## Co2 Cr1 Si2 V1 [P21/m]
GGA-PBEsol results
crystallographic density D_x: 6.67 g cm⁻³
energy relative to competing phases: 50 meV atom⁻¹
density of states at the Fermi level: 0.46 per eV per atom

## Ag1 Ca1 F5 Sr1 [Immm]
r²SCAN results
crystallographic density D_x: 4.72 g cm⁻³
energy relative to competing phases: 22 meV atom⁻¹
cohesive energy E_c: 4.84 eV per atom

## Lu1 Na2 S2 [P-3m1]
vdW-DF-cx results
crystallographic density D_x: 3.71 g cm⁻³
energy relative to competing phases: 49 meV atom⁻¹
density of states at the Fermi level: 0.16 per eV per atom

## Bi2 Ge3 O9 [P63/m]
r²SCAN results
crystallographic density D_x: 6.16 g cm⁻³
energy relative to competing phases: 21 meV atom⁻¹
cohesive energy E_c: 4.63 eV per atom

## Ba10 Ir3 O20 [C2]
GGA-PBEsol results
crystallographic density D_x: 6.90 g cm⁻³
energy relative to competing phases: 21 meV atom⁻¹

## Al12 Mo1 [Im-3]
r²SCAN results
crystallographic density D_x: 3.26 g cm⁻³
energy relative to competing phases: 15 meV atom⁻¹
cohesive energy E_c: 3.86 eV per atom
density of states at the Fermi level: 0.27 per eV per atom
observed: density 3.28 g/cm³ (pycnometric)

## CaBe2N2 [I4/mcm]
r²SCAN results
crystallographic density D_x: 2.718 g cm⁻³
average distance from each atom to its closest neighbor: 1.816 Å
a: 5.536 Å
c-axis lattice parameter: 6.865 Å
⟨d⟩ from the Ca site to its 16 NNs: 2.728 Å
observed: a = 5.561, c = 6.88 Å (diffraction)

## In1 Rh1 Sb1 [F-43m]
r²SCAN+rVV10 results
crystallographic density D_x: 8.92 g cm⁻³
energy relative to competing phases: 53 meV atom⁻¹
cohesive energy E_c: 4.18 eV per atom
density of states at the Fermi level: 0.41 per eV per atom

## Na6 O9 S2 [Fm-3m]
r²SCAN results
crystallographic density D_x: 2.57 g cm⁻³
energy relative to competing phases: -13 meV atom⁻¹
cohesive energy E_c: 4.11 eV per atom

## LaRhCuZn [P2/m]
r²SCAN+rVV10 results
crystallographic density D_x: 8.57 g cm⁻³
cohesive energy E_c: 4.37 eV per atom
density of states at the Fermi level: 0.57 per eV per atom

## Cu2AlGaO4 [P-6m2], 2 + 2 superlattice
HSE results
crystallographic density D_x: 5.705 g cm⁻³
average distance from each atom to its closest neighbor: 1.881 Å
a: 2.917 Å
c-axis lattice parameter: 22.73 Å
average distance d_avg from Al to the 6 nearest atoms: 1.931 Å
average distance d_avg from Ga to the 6 nearest atoms: 1.971 Å

## Ag1 F2 Mo1 O4 P1 [P212121]
r²SCAN+U results
crystallographic density D_x: 4.63 g cm⁻³
energy relative to competing phases: 8 meV atom⁻¹

## amorphous Si56Al44 oxynitride with 9% N
r²SCAN+rVV10 results
remark: a learned potential made the glass
mass density ρ_m: 2.65 g cm⁻³

## Ru2 Sb1 Y1 [Fm-3m]
r²SCAN results
crystallographic density D_x: 9.78 g cm⁻³
energy relative to competing phases: 243 meV atom⁻¹
cohesive energy E_c: 5.27 eV per atom

## Ga3 H4 K4 Mn1 O12 [P-4]
r²SCAN results
crystallographic density D_x: 3.04 g cm⁻³
energy relative to competing phases: 52 meV atom⁻¹
cohesive energy E_c: 4.09 eV per atom

## YLu2TaO7 [Cmcm]
r²SCAN results
crystallographic density D_x: 8.607 g cm⁻³
average distance from each atom to its closest neighbor: 2.078 Å
a: 7.354 Å
unit-cell parameter b: 10.37 Å
c-axis lattice parameter: 7.408 Å
⟨d⟩ from the Y site to its 8 NNs: 2.459 Å

## K2 Mg1 Sn1 Te4 [I-42m]
r²SCAN+rVV10 results
crystallographic density D_x: 4.50 g cm⁻³
energy relative to competing phases: -26 meV atom⁻¹
cohesive energy E_c: 3.06 eV per atom

## Cd2 Mg1 O3 S1 Zn1 [Pm]
HSE results
crystallographic density D_x: 5.178 g cm⁻³
average distance from each atom to its closest neighbor: 2.078 Å
a: 5.644 Å
unit-cell parameter b: 3.592 Å
c-axis lattice parameter: 6.243 Å
conventional unit-cell parameter β: 91.20 degrees

## Ba1 Co1 F7 Zn1 [P21/c]
r²SCAN+U results
crystallographic density D_x: 5.04 g cm⁻³
energy relative to competing phases: 2 meV atom⁻¹

## Br1 Mg3 N1 O1 Se3 Y2 [P21/m]
r²SCAN+rVV10 results
crystallographic density D_x: 4.62 g cm⁻³
energy relative to competing phases: 53 meV atom⁻¹
cohesive energy E_c: 4.86 eV per atom

## Hf1 Ni2 Rh1 [P4/mmm]
GGA-PBEsol results
crystallographic density D_x: 12.48 g cm⁻³
energy relative to competing phases: -4 meV atom⁻¹
density of states at the Fermi level: 1.04 per eV per atom

## amorphous Hf82Nb18 oxide
r²SCAN+rVV10 results
remark: a learned potential made the glass
dens.: 8.449 g cm⁻³
elastic modulus (E): 139.046 GPa
mean cationic coordination number ⟨CN⟩: 6.354
mean bond length: 2.089 Å
formation energy E_f: -3.549 eV per atom

## amorphous Ge36Te64
a learned potential results
dens.: 5.384 g cm⁻³
total atom concentration: 30.076 atoms/nm³
average coordination number: 2.850

## amorphous Al72Sr15B13 oxide
r²SCAN+rVV10 results
remark: a learned potential made the glass
dens.: 3.153 g cm⁻³
elastic modulus (E): 100.574 GPa
mean cationic coordination number ⟨CN⟩: 4.471
mean bond length: 1.923 Å
formation energy E_f: -3.164 eV per atom

## Al2 As1 Ga2 Sb3 [Fmm2], Aem2 order
HSE results
crystallographic density D_x: 4.791 g cm⁻³
average distance from each atom to its closest neighbor: 2.550 Å
a: 8.536 Å
unit-cell parameter b: 8.540 Å
c-axis lattice parameter: 12.05 Å

## O1 Zn2 [Cmc21]
r²SCAN results
crystallographic density D_x: 6.29 g cm⁻³
energy relative to competing phases: 31 meV atom⁻¹
cohesive energy E_c: 2.99 eV per atom
density of states at the Fermi level: 0.10 per eV per atom

## La8In [C2/m]
r²SCAN results
crystallographic density D_x: 6.47 g cm⁻³

## amorphous Si65Al30Y5 oxynitride with 55% N
r²SCAN+rVV10 results
remark: a learned potential made the glass
mass density ρ_m: 3.02 g cm⁻³

## Ce1 Ge2 Ti1 [P21/m]
r²SCAN results
crystallographic density D_x: 6.57 g cm⁻³
energy relative to competing phases: 70 meV atom⁻¹
cohesive energy E_c: 4.82 eV per atom
density of states at the Fermi level: 0.41 per eV per atom

## Ba2MoO3F4 [Cc]
r²SCAN results
crystallographic density D_x: 5.25 g cm⁻³
energy relative to competing phases: -28 meV atom⁻¹
cohesive energy E_c: 5.54 eV per atom

## C2 Li1 S2 Ta1 Ti1 Zr1 [R-3m]
r²SCAN results
crystallographic density D_x: 6.34 g cm⁻³
energy relative to competing phases: 48 meV atom⁻¹
cohesive energy E_c: 6.41 eV per atom
density of states at the Fermi level: 0.19 per eV per atom

## Cu2 Ni1 O4 Zr1 [P2/m]
r²SCAN results
crystallographic density D_x: 5.746 g cm⁻³
average distance from each atom to its closest neighbor: 1.890 Å
a: 5.288 Å
unit-cell parameter b: 3.230 Å
c-axis lattice parameter: 6.007 Å
conventional unit-cell parameter β: 106.2 degrees